Computed values

LiAsH2 [No. 5]
functional: r2SCAN+rVV10
crystal density: 2.24 g/cm^3
formation energy with respect to competing phases: 140 meV/atom
cohesive energy per atom: 2.48 eV atom⁻¹

Cs2PoSeS [No. 44]
functional: DFT-r2SCAN
remark: without LO-TO splitting
highest optical phonon frequency at Γ: 221 cm^-1

Ti4La4SrO15 [No. 165]
functional: DFT-PBEsol
remark: without LO-TO splitting
highest optical phonon frequency at Γ: 776 cm^-1

BP with 10^18 beryllium dopant atoms per cubic centimetre, synthesized at 1100 °C with the anion share set to 0.2
functional: r2SCAN
remark: in holes, at the solubility limit
common logarithm of the doping limit per cubic centimetre: 19.47

GaOF [No. 33]
functional: r2SCAN+D4
magnetic moment: 0.00 μB/atom

TaMo2C2N [No. 164]
functional: DFT-PBE
volume per atom: 10.7 A^3/atom

HfFr2Cl6 [No. 225]
functional: DFT-r2SCAN
crystal density: 4.60 g/cm^3
formation energy with respect to competing phases: -68 meV/atom

GeF2 [No. 82]
functional: r2SCAN+rVV10
crystal density: 3.90 g/cm^3
formation energy with respect to competing phases: 32 meV/atom
cohesive energy per atom: 4.14 eV atom⁻¹
observed: GeF2 (P212121): cohesive energy = 4.19 eV per atom (heats of formation); GeF2 (orthorhombic, P212121): density = 3.64 g/cm³ (298 K)

BaCsCl3 [No. 62]
functional: DFT-PBE
magnetic moment: 0.00 μB/atom

MoTa2N3 [No. 187]
functional: DFT-PBEsol
volume per atom: 10.4 A^3/atom

MgLi2SbH [No. 160]
functional: DFT-r2SCAN
volume per atom: 20.3 A^3/atom

theta-TaN [P-6m2]
functional: DFT-PBEsol
volume per atom: 10.7 A^3/atom
observed: volume = 10.78 Å³/atom (diffraction)

NiLuAs [No. 216]
functional: r2SCAN+rVV10
computed E_gap: 0.53 eV

Os4W [No. 63]
functional: DFT-r2SCAN
bulk modulus: 402 GPa

zinc blende GaP [No. 216], (001) plane strained biaxially by -2.25%
functional: DFT-r2SCAN
computed E_gap: 1.66 eV
observed: GaP (F-43m): band gap = 2.24 eV (p-type)

L12 SnPt3 [No. 221], under 3 GPa
functional: SCAN
electronic density of states near the Fermi level (within about 0.2 eV): 0.291 states/eV per atom
mean Fermi velocity ⟨v_F⟩: 3.420 10⁵ m/s

Zr2Hg3Cd3 [R-3m]
functional: DFT-r2SCAN
bulk modulus: 92 GPa

TaCsF6 [No. 148]
functional: r2SCAN, of the electrons alone, at long wavelengths
refractive index: 1.463
birefringence δ: 0.019

PbTlOF [No. 129]
functional: r2SCAN+rVV10
crystal density: 8.75 g/cm^3
formation energy with respect to competing phases: 26 meV/atom
cohesive energy per atom: 3.85 eV atom⁻¹

GaYN2 [No. 115], (110) plane strained biaxially by -0.75%
functional: PW91
harmonic average of the effective mass of holes over crystal directions: 1.495 m_e
strain energy: 0.658 meV/atom
average in-plane stress (tensile positive): -0.944 GPa

HgZnS4C4N4 [No. 82]
functional: DFT-HSE06
computed minimum direct band gap: 3.94 eV

TiNa2S3 [No. 12]
functional: DFT-HSE06
volume per atom: 19.5 A^3/atom

Cu3TeS3Cl [R3m]
functional: r2SCAN+rVV10
magnetic moment: 0.00 μB/atom

D023 Ag3Mg
functional: DFT-r2SCAN
photon-energy span of the optically clear window above the lowest-lying plasmon mode: 0.00 eV
width of the spectral range with hyperbolic behavior: 0.00 eV
CIE 1976 lightness (L*): 94
lowest principal plasma energy: 6.29 eV